MnCr2O4 in Fd-3m
functional: HSE06
calculated least direct gap: 4.19 eV
experiment: band gap = 2.5 eV (single crystal, 10 K, optical conductivity onset from reflectivity)

BaSiO3 in P212121
functional: HSE06
electronic permittivity: 2.75
refractive index: 1.66
birefringence: 0.006
reflectance below the gap: 0.061
electronic polarisability: 7.06 Å³ per formula unit
experiment: refractive index = 1.67

R-3m PtCoO2(0001) on Fd-3m MgIn2S4(100)
functional: r2SCAN+rVV10
shortest distance across: 2.24 Å
interface dipole: -0.651 eV

AlLa$_2$Ni$_2$ in C2/c, #15, (110) surface plane, a half-occupied layer of La termination above Ni
functional: r2SCAN
surface energy: 1.0 J/m²

Ca$_3$Fe$_2$O$_{14}$Si$_4$ in C2/c, #15
functional: r2SCAN+U
volume: 12 Å³ per atom

As$_3$C$_3$Hf$_2$Ta$_4$ in C2/c, #15
functional: r2SCAN
states at the Fermi level: 0.22 per eV per atom

calcium titanate-type Al$_2$MgO$_4$, -0.5% uniaxial strain parallel to [001]
functional: GW (G0W0@r2SCAN)
calculated band gap: 8.4 eV

Hg3AsS4Cl in P63mc
functional: G0W0 with spin-orbit coupling
calculated band gap: 2.5 eV
experiment: optical gap = 2.41 eV (taken as an indirect gap, at room temperature, from a Tauc plot of absorption, on a single crystal)